DFT results

When SiO2 (low cristobalite, P41212) at ambient pressure is measured, the heat capacity is 45 J/(mol K) (298 K). When SiO2 (quartz, P3121) at ambient pressure is measured, the Grüneisen parameter is 0.667 (thermal Grüneisen parameter). When SiO2 (α cristobalite, P41212) at ambient pressure is measured, the standard entropy is 10.2 cal/(mol K) (298 K). When SiO2 (α-cristobalite, P41212) at ambient pressure is measured, the linear thermal expansion coefficient is 12.5 10⁻⁶/K (293 to 373 K). PBEsol gives alpha-cristobalite SiO2 (space group P41212) (at 3 GPa) a lowest Γ-point phonon frequency excluding acoustic modes (imaginary reported as negative) of 79.42 1/cm, a mean coefficient of linear thermal expansion at T = 300 K of 13.89 ×10⁻⁶ K⁻¹, a Grüneisen constant γ at 300 K of 0.552, a C_p at 300 K of 44.73 J/(mol K) and an entropy (298.15 K) of 43.02 J/(mol K).

PBEsol predicts that antifluorite Rh2P has a lowest Γ-point phonon frequency excluding acoustic modes (imaginary reported as negative) of 252.6 1/cm, a mean coefficient of linear thermal expansion at T = 300 K of 7.110 ×10⁻⁶ K⁻¹, a Grüneisen constant γ at 300 K of 2.021, a C_p at 300 K of 68.01 J/(mol K) and an entropy (298.15 K) of 77.19 J/(mol K).

In the lab, Ti (P63/mmc) shows a linear thermal expansion coefficient of 8.6 10⁻⁶/K (polycrystal, 298 K, CRC Handbook value), a Grüneisen parameter of 1.09, a heat capacity of 25.02 J/(mol K) (298.15 K) and a standard entropy of 30.7 J/(mol K) (298.15 K, evaluated compilation). PBEsol gives α-Ti (space group P6_3/mmc) a lowest Γ-point phonon frequency excluding acoustic modes (imaginary reported as negative) of 127.3 1/cm, a mean coefficient of linear thermal expansion at T = 300 K of 7.402 ×10⁻⁶ K⁻¹, a Grüneisen constant γ at 300 K of 1.097, a C_p at 300 K of 24.31 J/(mol K) and an entropy (298.15 K) of 31.75 J/(mol K).

Measurements on La2O3 (P-3m1) at ambient pressure find a linear thermal expansion coefficient of 12 10⁻⁶/K (298 to 1273 K), a heat capacity of 108.8 J/(mol K) (298.15 K, evaluated compilation) and a standard entropy of 128.03 J/(mol K) (298 K). PBEsol predicts that A-type La2O3 (external pressure of 6 GPa) has a lowest Γ-point phonon frequency excluding acoustic modes (imaginary reported as negative) of 112.1 1/cm, a mean coefficient of linear thermal expansion at T = 300 K of 8.748 ×10⁻⁶ K⁻¹, a Grüneisen constant γ at 300 K of 1.569, a C_p at 300 K of 107.10 J/(mol K) and an entropy (298.15 K) of 121.30 J/(mol K).

PBEsol gives trigonal SnSi2 (space group P3m1) a lowest Γ-point phonon frequency excluding acoustic modes (imaginary reported as negative) of 47.82 1/cm, a mean coefficient of linear thermal expansion at T = 300 K of 3.474 ×10⁻⁶ K⁻¹, an in-plane (⊥ c) coefficient of linear thermal expansion at 300 K of 3.483 ×10⁻⁶ K⁻¹, a CTE ∥ c at 300 K of 3.456 ×10⁻⁶ K⁻¹, a Grüneisen constant γ at 300 K of 0.489 and a C_p at 300 K of 65.31 J/(mol K).

PET-OMAD-S (machine-learned potential) predicts that Heusler ScNi2Sn (space group Fm-3m) has a lowest Γ-point phonon frequency excluding acoustic modes (imaginary reported as negative) of 108.6 1/cm, a mean coefficient of linear thermal expansion at T = 300 K of 14.98 ×10⁻⁶ K⁻¹, a Grüneisen constant γ at 300 K of 2.243, a C_p at 300 K of 97.60 J/(mol K) and an entropy (298.15 K) of 141.00 J/(mol K).

PBEsol predicts that rhombohedral ordered Sc0.5Al0.5N (space group R-3m) has a lowest Γ-point phonon frequency excluding acoustic modes (imaginary reported as negative) of 217.2 1/cm, a mean coefficient of linear thermal expansion at T = 300 K of 7.676 ×10⁻⁶ K⁻¹, an in-plane (⊥ c) coefficient of linear thermal expansion at 300 K of 7.502 ×10⁻⁶ K⁻¹, a CTE ∥ c at 300 K of 8.024 ×10⁻⁶ K⁻¹, a Grüneisen constant γ at 300 K of 1.769 and a C_p at 300 K of 36.08 J/(mol K).

Measurements on ZrSiO4 (I41/amd) find a linear thermal expansion coefficient of 4.2 10⁻⁶/K (zircon, 273 to 1273 K, mean over range), a Grüneisen parameter of 1.071 (zircon, 298 K), a heat capacity of 101 J/(mol K) (zircon, 294 to 324 K) and a standard entropy of 20.2 cal/(mol K) (zircon, 298 K). PBEsol gives tetragonal ZrSiO4 (space group I4_1/amd) a lowest Γ-point phonon frequency excluding acoustic modes (imaginary reported as negative) of 127.4 1/cm, a mean coefficient of linear thermal expansion at T = 300 K of 2.753 ×10⁻⁶ K⁻¹, a Grüneisen constant γ at 300 K of 0.706, a C_p at 300 K of 100.98 J/(mol K) and an entropy (298.15 K) of 86.34 J/(mol K).

PBEsol gives CaAl2Si2-type BaCd2As2 (space group P-3m1) a lowest Γ-point phonon frequency excluding acoustic modes (imaginary reported as negative) of 54.68 1/cm, a mean coefficient of linear thermal expansion at T = 300 K of 14.28 ×10⁻⁶ K⁻¹, an in-plane (⊥ c) coefficient of linear thermal expansion at 300 K of 12.03 ×10⁻⁶ K⁻¹, a CTE ∥ c at 300 K of 18.80 ×10⁻⁶ K⁻¹, a Grüneisen constant γ at 300 K of 1.462 and a C_p at 300 K of 123.55 J/(mol K).

PET-OMAD-S (machine-learned potential) gives tetragonal RuCoSi2 (space group P4/mmm) a lowest Γ-point phonon frequency excluding acoustic modes (imaginary reported as negative) of 128.1 1/cm, a mean coefficient of linear thermal expansion at T = 300 K of 11.72 ×10⁻⁶ K⁻¹, an in-plane (⊥ c) coefficient of linear thermal expansion at 300 K of 13.31 ×10⁻⁶ K⁻¹, a CTE ∥ c at 300 K of 8.555 ×10⁻⁶ K⁻¹, a Grüneisen constant γ at 300 K of 2.612 and a C_p at 300 K of 91.24 J/(mol K).

PBEsol predicts that Heusler ZrNi2Ga has a lowest Γ-point phonon frequency excluding acoustic modes (imaginary reported as negative) of 102.2 1/cm, a mean coefficient of linear thermal expansion at T = 300 K of 12.93 ×10⁻⁶ K⁻¹, a Grüneisen constant γ at 300 K of 2.253, a C_p at 300 K of 99.64 J/(mol K) and an entropy (298.15 K) of 145.40 J/(mol K).

PET-OMAD-S (machine-learned potential) gives cubic In3BSb4 (space group P-43m) a lowest Γ-point phonon frequency excluding acoustic modes (imaginary reported as negative) of 43.73 1/cm, a mean coefficient of linear thermal expansion at T = 300 K of 6.792 ×10⁻⁶ K⁻¹, a Grüneisen constant γ at 300 K of 0.804, a C_p at 300 K of 187.52 J/(mol K) and an entropy (298.15 K) of 315.04 J/(mol K).

PBEsol gives rhombohedral AgAl (space group R-3m) a lowest Γ-point phonon frequency excluding acoustic modes (imaginary reported as negative) of 66.78 1/cm, a mean coefficient of linear thermal expansion at T = 300 K of 17.66 ×10⁻⁶ K⁻¹, a Grüneisen constant γ at 300 K of 2.264, a C_p at 300 K of 49.20 J/(mol K) and an entropy (298.15 K) of 68.80 J/(mol K).

PET-OMAD-S (machine-learned potential) gives orthorhombic HfPtSi (space group Pnma) a lowest Γ-point phonon frequency excluding acoustic modes (imaginary reported as negative) of 79.35 1/cm, a mean coefficient of linear thermal expansion at T = 300 K of 8.618 ×10⁻⁶ K⁻¹, a Grüneisen constant γ at 300 K of 2.025, a C_p at 300 K of 69.42 J/(mol K) and an entropy (298.15 K) of 96.57 J/(mol K).

In experiments on CuAlO2 (delafossite, R-3m) at ambient pressure, the linear thermal expansion coefficient is 4.1 10⁻⁶/K (along c, 298 to 1273 K), the linear thermal expansion coefficient is 11.2 10⁻⁶/K (along a, 298 to 1273 K) and the linear thermal expansion coefficient is 4.1 10⁻⁶/K (along c). PET-OMAD-S (machine-learned potential) gives 3R-CuAlO2 (external pressure of 4 GPa) a lowest Γ-point phonon frequency excluding acoustic modes (imaginary reported as negative) of 139.8 1/cm, a mean coefficient of linear thermal expansion at T = 300 K of 6.016 ×10⁻⁶ K⁻¹, an in-plane (⊥ c) coefficient of linear thermal expansion at 300 K of 9.763 ×10⁻⁶ K⁻¹, a CTE ∥ c at 300 K of -1.478 ×10⁻⁶ K⁻¹, a Grüneisen constant γ at 300 K of 1.131 and a C_p at 300 K of 70.60 J/(mol K).

PET-OMAD-S (machine-learned potential) gives TiCu2Ga (space group Fm-3m) a lowest Γ-point phonon frequency excluding acoustic modes (imaginary reported as negative) of 140.1 1/cm, a mean coefficient of linear thermal expansion at T = 300 K of 16.45 ×10⁻⁶ K⁻¹, a Grüneisen constant γ at 300 K of 2.184, a C_p at 300 K of 97.36 J/(mol K) and an entropy (298.15 K) of 139.48 J/(mol K).

PBEsol gives rhombohedral MgSiS3 (space group R-3) a lowest Γ-point phonon frequency excluding acoustic modes (imaginary reported as negative) of 151.2 1/cm, a direction-averaged optical dielectric constant of 7.397, a mean coefficient of linear thermal expansion at T = 300 K of 9.820 ×10⁻⁶ K⁻¹, a Grüneisen constant γ at 300 K of 1.232, a C_p at 300 K of 108.50 J/(mol K) and an entropy (298.15 K) of 111.65 J/(mol K).

PBEsol gives cubic ordered GaP0.25As0.75 (space group P-43m) a lowest Γ-point phonon frequency excluding acoustic modes (imaginary reported as negative) of 75.71 1/cm, a mean coefficient of linear thermal expansion at T = 300 K of 5.949 ×10⁻⁶ K⁻¹, a Grüneisen constant γ at 300 K of 0.750, a C_p at 300 K of 46.04 J/(mol K) and an entropy (298.15 K) of 62.64 J/(mol K).

PBEsol gives tetragonal Ba2HfO4 (space group I4/mmm) a lowest Γ-point phonon frequency excluding acoustic modes (imaginary reported as negative) of 83.38 1/cm, a mean coefficient of linear thermal expansion at T = 300 K of 9.567 ×10⁻⁶ K⁻¹, a Grüneisen constant γ at 300 K of 1.614, a C_p at 300 K of 152.39 J/(mol K) and an entropy (298.15 K) of 203.35 J/(mol K).

PBEsol predicts that NaLaO2 (space group R-3m) has a lowest Γ-point phonon frequency excluding acoustic modes (imaginary reported as negative) of 102.5 1/cm, a mean coefficient of linear thermal expansion at T = 300 K of 19.24 ×10⁻⁶ K⁻¹, an in-plane (⊥ c) coefficient of linear thermal expansion at 300 K of 10.79 ×10⁻⁶ K⁻¹, a CTE ∥ c at 300 K of 36.14 ×10⁻⁶ K⁻¹, a Grüneisen constant γ at 300 K of 1.534 and a C_p at 300 K of 91.28 J/(mol K).

PBEsol gives A15 Nb3Ir a lowest Γ-point phonon frequency excluding acoustic modes (imaginary reported as negative) of 108.5 1/cm, a mean coefficient of linear thermal expansion at T = 300 K of 5.412 ×10⁻⁶ K⁻¹, a Grüneisen constant γ at 300 K of 1.633, a C_p at 300 K of 97.00 J/(mol K) and an entropy (298.15 K) of 132.52 J/(mol K).

PET-OMAD-S (machine-learned potential) gives trigonal ScAlGaN3 (space group P3m1) a lowest Γ-point phonon frequency excluding acoustic modes (imaginary reported as negative) of 140.6 1/cm, a mean coefficient of linear thermal expansion at T = 300 K of 8.924 ×10⁻⁶ K⁻¹, an in-plane (⊥ c) coefficient of linear thermal expansion at 300 K of 9.090 ×10⁻⁶ K⁻¹, a CTE ∥ c at 300 K of 8.591 ×10⁻⁶ K⁻¹, a Grüneisen constant γ at 300 K of 1.877 and a C_p at 300 K of 113.52 J/(mol K).

When ZnSnAs2 (I-42d) is measured, the heat capacity is 96.4 J/(mol K) and the standard entropy is 163.7 J/(mol K). PBEsol predicts that chalcopyrite ZnSnAs2 has a lowest Γ-point phonon frequency excluding acoustic modes (imaginary reported as negative) of 58.58 1/cm, a mean coefficient of linear thermal expansion at T = 300 K of 5.622 ×10⁻⁶ K⁻¹, a Grüneisen constant γ at 300 K of 0.658, a C_p at 300 K of 94.80 J/(mol K) and an entropy (298.15 K) of 147.40 J/(mol K).

PBEsol gives tetragonal SrCd2Si2 (space group I4/mmm) a lowest Γ-point phonon frequency excluding acoustic modes (imaginary reported as negative) of 41.66 1/cm, a mean coefficient of linear thermal expansion at T = 300 K of 17.41 ×10⁻⁶ K⁻¹, a Grüneisen constant γ at 300 K of 1.781, a C_p at 300 K of 122.00 J/(mol K) and an entropy (298.15 K) of 191.85 J/(mol K).

PET-OMAD-S (machine-learned potential) gives LuPd3 (space group Pm-3m) a lowest Γ-point phonon frequency excluding acoustic modes (imaginary reported as negative) of 119.4 1/cm, a mean coefficient of linear thermal expansion at T = 300 K of 8.024 ×10⁻⁶ K⁻¹, a Grüneisen constant γ at 300 K of 1.488, a C_p at 300 K of 98.20 J/(mol K) and an entropy (298.15 K) of 164.52 J/(mol K).

PBEsol predicts that In4P3Sb (space group I-42m) has a lowest Γ-point phonon frequency excluding acoustic modes (imaginary reported as negative) of 53.09 1/cm, a mean coefficient of linear thermal expansion at T = 300 K of 4.245 ×10⁻⁶ K⁻¹, a Grüneisen constant γ at 300 K of 0.539, a C_p at 300 K of 185.04 J/(mol K) and an entropy (298.15 K) of 285.28 J/(mol K).

PET-OMAD-S (machine-learned potential) predicts that tetragonal GaAl2N3 (space group I-4m2) has a lowest Γ-point phonon frequency excluding acoustic modes (imaginary reported as negative) of 203.8 1/cm, a mean coefficient of linear thermal expansion at T = 300 K of 3.500 ×10⁻⁶ K⁻¹, a Grüneisen constant γ at 300 K of 0.797, a C_p at 300 K of 97.80 J/(mol K) and an entropy (298.15 K) of 76.02 J/(mol K).

PBEsol gives L12 ZrIr3 (space group Pm-3m) a lowest Γ-point phonon frequency excluding acoustic modes (imaginary reported as negative) of 142.5 1/cm, a mean coefficient of linear thermal expansion at T = 300 K of 6.577 ×10⁻⁶ K⁻¹, a Grüneisen constant γ at 300 K of 2.241, a C_p at 300 K of 98.28 J/(mol K) and an entropy (298.15 K) of 137.52 J/(mol K).

Experimentally, YB2 (P6/mmm) has a linear thermal expansion coefficient of 9.4 10⁻⁶/K (in the basal plane, 300 to 900 K) and a linear thermal expansion coefficient of 8.5 10⁻⁶/K (along c, 300 to 900 K). PBEsol predicts that AlB2-type YB2 (space group P6/mmm) has a lowest Γ-point phonon frequency excluding acoustic modes (imaginary reported as negative) of 356.8 1/cm, a mean coefficient of linear thermal expansion at T = 300 K of 5.930 ×10⁻⁶ K⁻¹, an in-plane (⊥ c) coefficient of linear thermal expansion at 300 K of 5.224 ×10⁻⁶ K⁻¹, a CTE ∥ c at 300 K of 7.340 ×10⁻⁶ K⁻¹, a Grüneisen constant γ at 300 K of 1.208 and a C_p at 300 K of 54.78 J/(mol K).

PBEsol gives CdZnTe2 (space group P3m1) a lowest Γ-point phonon frequency excluding acoustic modes (imaginary reported as negative) of 31.76 1/cm, a mean coefficient of linear thermal expansion at T = 300 K of 6.263 ×10⁻⁶ K⁻¹, an in-plane (⊥ c) coefficient of linear thermal expansion at 300 K of 6.712 ×10⁻⁶ K⁻¹, a Grüneisen constant γ at 300 K of 0.651, a C_p at 300 K of 97.20 J/(mol K) and an entropy (298.15 K) of 178.68 J/(mol K).

PBEsol gives cubic YZnPb (space group F-43m) a lowest Γ-point phonon frequency excluding acoustic modes (imaginary reported as negative) of 118.9 1/cm, a mean coefficient of linear thermal expansion at T = 300 K of 19.70 ×10⁻⁶ K⁻¹, a Grüneisen constant γ at 300 K of 2.031, a C_p at 300 K of 76.77 J/(mol K) and an entropy (298.15 K) of 137.88 J/(mol K).

PBEsol gives D022 TaNi3 a lowest Γ-point phonon frequency excluding acoustic modes (imaginary reported as negative) of 164.0 1/cm, a mean coefficient of linear thermal expansion at T = 300 K of 8.542 ×10⁻⁶ K⁻¹, an in-plane (⊥ c) coefficient of linear thermal expansion at 300 K of 8.030 ×10⁻⁶ K⁻¹, a CTE ∥ c at 300 K of 9.565 ×10⁻⁶ K⁻¹, a Grüneisen constant γ at 300 K of 1.916 and a C_p at 300 K of 95.36 J/(mol K).